DFT results

According to BEEF-vdW, tetragonal Ba2 F2 P2 Sn1 in P-4m2 has a magnetic moment per atom of 0.00 μB/atom.
At the DFT (PBEsol) level, rhombohedral Bi1 F6 Zn1 in R-3 shows a magnetic moment per atom of 0.00 μB/atom.
According to DFT (r2SCAN), tetragonal Cr3 Fe1 S6 in I41/amd has a magnetic moment per atom of 0.40 μB/atom.
According to WC, tetragonal Co2 Rh1 W1 in P4/mmm has a magnetic moment per atom of 0.10 μB/atom.
According to DFT (r2SCAN), hexagonal Co1 N2 W1 in P63/mmc has a magnetic moment per atom of 0.00 μB/atom.
According to DFT (r2SCAN), tetragonal Cl1 Li1 in P42/mnm has a magnetic moment per atom of 0.00 μB/atom.
According to r2SCAN+rVV10, monoclinic As2 O2 Sr3 Te4 in C2 has a magnetic moment per atom of 0.00 μB/atom.
At the DFT (r2SCAN) level, cubic F6 Hg1 Tl2 in F-43m shows a magnetic moment per atom of 0.00 μB/atom.
At the DFT (r2SCAN) level, alpha-PbO2-type TiO2 shows a magnetic moment per atom of 0.00 μB/atom.
At the DFT (r2SCAN) level, rhombohedral Ba2 Bi1 O6 Pa1 in R-3 shows a magnetic moment per atom of 0.00 μB/atom.
At the r2SCAN+rVV10 level, monoclinic Br3 Na1 Sn1 in Cc shows a magnetic moment per atom of 0.00 μB/atom.
According to DFT (r2SCAN), cubic Hg3 K1 Rh1 in Pm-3m has a magnetic moment per atom of 0.00 μB/atom.
At the DFT (r2SCAN) level, monoclinic Cl2 F12 Mg3 Zr2 in C2/m shows a magnetic moment per atom of 0.00 μB/atom.
According to r2SCAN+rVV10, monoclinic Rb1 Se1 Te1 in Cm has a magnetic moment per atom of 0.00 μB/atom.
At the r2SCAN+rVV10 level, trigonal Ba1 Br1 Mg1 Sb1 in P-3m1 shows a magnetic moment per atom of 0.00 μB/atom.
Measurements on BiFeO3 (perovskite) find a saturation moment per atom of 0.01 μB (in a saturating field, 5 K, weak ferromagnetism of canted antiferromagnet, epitaxial film, SQUID magnetometry). At the DFT (r2SCAN) level, R-phase BiFeO3 shows a magnetic moment per atom of 0.00 μB/atom.
According to DFT (PBE), monoclinic B1 C5 Li2 in P2/m has a magnetic moment per atom of 0.00 μB/atom.
At the DFT (r2SCAN) level, ScMgNiIn in F-43m shows a magnetic moment per atom of 0.00 μB/atom.
According to DFT (r2SCAN), orthorhombic As1 Ga1 Ni4 in Pmn21 has a magnetic moment per atom of 0.00 μB/atom.
According to DFT (r2SCAN), Ni3Pt2AgGaTe2 in I4mm has a magnetic moment per atom of 0.00 μB/atom.
According to DFT (r2SCAN), hexagonal As2 Cd1 W1 in P-6m2 has a magnetic moment per atom of 0.00 μB/atom.
According to DFT (r2SCAN), tetragonal Na1 Se2 Tl1 in I41/amd has a magnetic moment per atom of 0.00 μB/atom.
According to r2SCAN+U, LiNi2FeO6 in R3 has a magnetic moment per atom of 0.50 μB/atom.
At the r2SCAN+rVV10 level, trigonal Cs2 O8 P2 Zr1 in P-3m1 shows a magnetic moment per atom of 0.00 μB/atom.
At the DFT (r2SCAN) level, trigonal Hg1 O6 Sb2 in P-31m shows a magnetic moment per atom of 0.00 μB/atom.
According to DFT (r2SCAN), hexagonal Al1 Lu1 Pd1 in P-62m has a magnetic moment per atom of 0.00 μB/atom.
In the lab, In1 Mn1 Ni2 (Fm-3m) shows a saturation moment per atom of 1.143 μB (low-temperature magnetization). According to DFT (r2SCAN), cubic In1 Mn1 Ni2 in Fm-3m has a magnetic moment per atom of 1.21 μB/atom.
According to r2SCAN+rVV10, RaAg2SnTe4 in I222 has a magnetic moment per atom of 0.00 μB/atom.
At the r2SCAN+rVV10 level, LiAcF4 in I41/a shows a magnetic moment per atom of 0.00 μB/atom.
At the DFT (r2SCAN) level, CsLiCd3O4 in Cm shows a magnetic moment per atom of 0.00 μB/atom.
At the DFT (PBE) level, U4Pt2C3 in P4/mmm shows a magnetic moment per atom of 0.64 μB/atom.
At the DFT (r2SCAN) level, Lu2IrPt in P4/mmm shows a magnetic moment per atom of 0.00 μB/atom.